| composition | volume of the unit cell [Å³], measured |
|---|---|
| C13H14N2O6 (P1, Z = 1, 295 K, diffraction) | 344.6 |
| PrBrO (P4/nmm, 6 atoms per cell, 293 K, diffraction) | 123.5 |
| TlTm (CsCl type, Pm-3m, 2 atoms per cell, 298 K) | 51.11 |
| C18H18Cl2F4N2Pd (P-1, Z = 1, 291 K, diffraction) | 503.2 |